NaTaF6 [P42/mcm], +4.5% shear strain between [001] and [110] / r²SCANh / calculated band gap: 7.96 eV
Tm15H4O15F11 [P3m1] / DFT-HSE06 (remark: 4f levels left out) / calculated band gap: 4.32 eV
RbCaIrH6 [F-43m] / DFT-HSE06 / calculated band gap: 4.42 eV
MnAsSe [P21/c] / DFT-r2SCAN / calculated band gap: 0.00 eV
C14H15N3O3 [P-1] / DFT-HSE06 / calculated band gap: 3.12 eV
C4H12FeN10S4 [P-1] / DFT-HSE06 / calculated band gap: 3.90 eV
Cd5(BO3)3F [Cm] / GW (G0W0@r²SCAN) / calculated band gap: 4.00 eV
Zn5Se4S [I-4] / r²SCAN+rVV10 / calculated band gap: 2.02 eV [experimental value: ZnS0.2Se0.8 (P63mc): band gap = 2.84 eV (nanostructure, UV-vis absorption edge)]
LaAgSeSO8 [P3m1], biaxial ε_∥ = -1.2%, (0001) plane / HSEsol / calculated band gap: 4.79 eV
KZn4(BO3)3 [P2/c], on the r2SCAN structure / r²SCANh / calculated band gap: 4.38 eV
Np2Rh3Pt3 [Pmmm] / DFT-r2SCAN / calculated band gap: 0.00 eV
Cs2PbICl3 [I4mm] / DFT-HSE06 / calculated band gap: 3.26 eV
Fe23RuTeS47 [Pm] / DFT-r2SCAN / calculated band gap: 1.27 eV
Sm2MnScO6 [P2_1/c] / r²SCAN+U (remark: 4f levels left out) / calculated band gap: 1.46 eV
Ta3N2 [R-3c] / HISS+SOC / calculated band gap: 0.00 eV
Pb3Hg3SeTe5 [Pmm2], lattice fixed to that of Cd3Hg3SeTe5 / DFT-HSE06 / calculated band gap: 0.88 eV
Rb2NpTaS6 [R-3m] / r²SCAN+rVV10 / calculated band gap: 0.20 eV
Ag8Ga7MoO16 [R-3m] / DFT-HSE06 / calculated band gap: 0.69 eV
SrAg4As2 [P4_2/mnm] / DFT-HSE06 / calculated band gap: 0.00 eV
Ni3SnN [Pm-3m], +3% biaxial strain in the (111) plane / DFT-HSE06 / calculated band gap: 0.00 eV
Rb4GeTcS6 [P1] / DFT-HSE06 / calculated band gap: 2.02 eV
SrLaAuSi3 [Fmmm] / DFT-r2SCAN / calculated band gap: 0.00 eV
(100)-oriented Sc3Pd2 surface [P4/mbm], film thickness 10.9 Å / HSE12 / calculated band gap: 0.00 eV
Ca2CoFe2N3 [C2/c] / DFT-r2SCAN / calculated band gap: 0.38 eV